Compound & Symmetry & System & Theory & Remark & Result & experimental value \\
\hline
Ti$_2$Mg$_2$SrO$_7$ & Imm2 & - & DFT-r2SCAN & - & CBM effective mass 2.14 m_e & - \\
NbAgF$_6$ & R-3 & - & DFT-HSE06 & - & theoretical direct band gap 4.43 eV & - \\
VSnCs$_2$Br$_6$ & Fm-3m & - & r2SCAN+U+rVV10 & - & volume 34 Å3/atom & - \\
Ir$_2$Ca$_2$Si & C2/c & hole transport & HSE06 + spin-orbit coupling & - & thermopower S with 1e+18 carriers/cm³ at room temperature -5 μV/K; thermopower S with 1e+19 carriers/cm³ at room temperature -5 μV/K; thermopower S with 1e+20 carriers/cm³ at room temperature -5 μV/K; thermopower S with 1e+21 carriers/cm³ at room temperature -7 μV/K & - \\
Sn$_3$CdO$_4$ & I4mm & - & DFT (LDA) & - & CBM effective mass 0.69 m_e & - \\
PtNa$_2$H$_6$ & Fm-3m & vacant Na site & r2SCAN with HSE06 band edges & further charges may be stable & zero-phonon transition energy for electron capture by the q = 0 defect 2.58 eV; relaxation energy for electron capture in charge state 0 2.38 eV; average vibrational quantum for electron capture by a centre of charge 0 59 meV; lower bound on the electron–phonon coupling strength (Huang–Rhys S) for electron capture at defect charge 0 40.5; classical activation energy for non-radiative electron capture by a centre of charge 0 0.00 eV & - \\
Al$_4$Ga$_2$AsSb$_5$ & Pmm2 & - & MACE-MPA-0 (machine-learned potential) & - & ΔH$_f$ -0.2 eV atom⁻¹ & - \\
SrMgPt2Zn & I-4m2 & - & DFT-r2SCAN & - & ε$_2$ at 3 eV excluding the intraband (Drude) term 11; ε$_2$ at 5 eV excluding the intraband (Drude) term 4.0 & - \\
IrSeBr & P3m1 & - & r2SCAN+rVV10 & - & valence-band separation E$_{v1}$ − E$_{v2}$ 0.81 eV & - \\
Sn$_4$PdBa & Cmcm & - & DFT-r2SCAN & - & unscreened free-electron (Drude) plasma energy 4.65 eV; lowest bare plasma energy over all polarisations 4.50 eV; energy of the lowest-lying plasmon 12.03 eV; localised surface plasmon Q factor (−ε$_1$/ε$_2$) for 633 nm light 0.73; fraction of incident sunlight absorbed by an opaque specimen 30 %; visible light transmittance of a 10 nm film 23 % & - \\
karrooite (MgTi2O5) & Cmcm & - & DFT-r2SCAN & - & wavenumber of the strongest IR band 421 1/cm; IR intensity of the strongest mode 3464 km/mol per formula unit; total IR intensity per unit volume 126.99 km/mol per Å³; fraction of the total IR intensity in the strongest line 30 %; frequency of the highest optical mode at q = 0 neglecting LO–TO splitting 790 1/cm & highest zone-centre phonon = 784 cm⁻¹ (at room temperature, by Raman spectroscopy, on a powder) \\
CaZnF$_4$(112) (I4$_1$/a) covered by YOF(0001) (R-3m) & - & - & r2SCAN+rVV10 with HSE06 band edges & - & valence band offset of YOF with respect to CaZnF$_4$ 2.35 eV; conduction band offset of YOF with respect to CaZnF$_4$ 1.18 eV & - \\
C15H10BrClO3 & P-1 & - & r2SCAN+rVV10 & - & volume 11 Å3/atom & - \\
Cs2NaTlI4 & P2/m & - & r2SCAN+rVV10 & - & average Cs Bader charge 0.80 e; average Na Bader charge 0.88 e; average Tl Bader charge 0.59 e; average I Bader charge -0.77 e & - \\
PbO(001) slab & I4$_1$/a & - & DFT-r2SCAN & perhaps lowered by a distortion & surface energy γ 0.2 J/m^2 & - \\
CrTiHfN3 & P3m1 & (11-20) surface, 6.1 Å film & DFT-r2SCAN & not the ground state & electronic density of states near the Fermi level (within about 0.2 eV) 0.336 states/eV per atom; degree of spin polarisation around E$_F$ -2.33 %; max. atomic spin moment m$_s$ 2.956 Bohr magnetons & - \\
ordered Hg$_{0.25}$Zn$_{0.75}$S$_{0.5}$Se$_{0.5}$ & Pmm2 & - & DFT-PBEsol & without LO-TO splitting & maximum zone-center phonon frequency (no LO-TO splitting) 299 1/cm & - \\
RuInF$_6$ & R-3 & - & DFT-r2SCAN & - & ΔH$_f$ -2.3 eV atom⁻¹ & - \\
RaPo$_3$ & P4/mbm & - & DFT-r2SCAN & - & orientationally averaged effective hole mass (harmonic average) 0.387 m_e & - \\
BiPbRbO$_3$ & P2$_1$/m & - & r2SCAN + spin-orbit coupling & - & r2SCAN band gap with spin-orbit coupling 1.77 eV & - \\
Y$_3$CS & C2/m & spin-orbit: if heavy & anisotropic Eliashberg theory in r2SCAN & - & r2SCAN superconducting critical temperature from the anisotropic Eliashberg equations with any spin–orbit coupling (SOC) correction applied 0.0 K & - \\
MgTi2B6 & P6/mmm & - & DFT-r2SCAN & - & room-temperature resistivity 11 μΩ·cm & - \\
VSeBr & P2$_1$/m & - & SOGGA11-X & - & total magnetic moment per atom 0.7 μB/atom & - \\
TcCeAsN & P4/nmm & - & DFT-r2SCAN & - & mean ε2 over 800–2500 nm (interband only, no Drude term) 20 & - \\